orthorhombic Mg2PtSc (Cmcm, no. 63) by r2SCAN -> K0 80 GPa
wolframite-type MgO4W (P2/c, no. 13) by PBE+U, under hydrostatic pressure -> K0 133 GPa [experimental value: bulk modulus 160 GPa (wolframite, powder, high-pressure x-ray diffraction)]
tetragonal MgS2Zn (P-4m2, no. 115) by r2SCAN -> K0 68 GPa
tetragonal CCrGeMn2 (I4/mcm, no. 140) by r2SCAN -> K0 113 GPa
orthorhombic Nb2O9P2 (Cmce, no. 64) by r2SCAN -> K0 166 GPa
tetragonal AgAl2CaGa (I4mm, no. 107) by HSE06 -> K0 69 GPa
LiTaO2 (P63/mmc) by PBEsol -> K0 171 GPa
Ca3SbN (P63/mmc) by r2SCAN -> K0 54 GPa
trigonal NSc6 (P-31m, no. 162) by MACE-MPA-0 (machine-learned potential) -> K0 59 GPa
tetragonal In2Ti3W (P4/mmm, no. 123) by PBEsol -> K0 130 GPa
monoclinic N3Sc2Ti2 (C2/m, no. 12) by r2SCAN -> K0 190 GPa
monoclinic BeLu2O6Si (P2_1/c, no. 14) by r2SCAN -> K0 209 GPa
hexagonal AgCaGa (P-6m2, no. 187) by r2SCAN -> K0 52 GPa
tetragonal Al2MoRhRu2 (P4mm, no. 99) by PBEsol -> K0 244 GPa
CuPt-ordered InGaSb2 (R3m) by r2SCAN+rVV10 -> K0 50 GPa
hexagonal ILi (P6_3mc, no. 186) by r2SCAN+rVV10 -> K0 17 GPa [experimental value: ILi (Fm-3m): bulk modulus 16.8 GPa (piston volume)]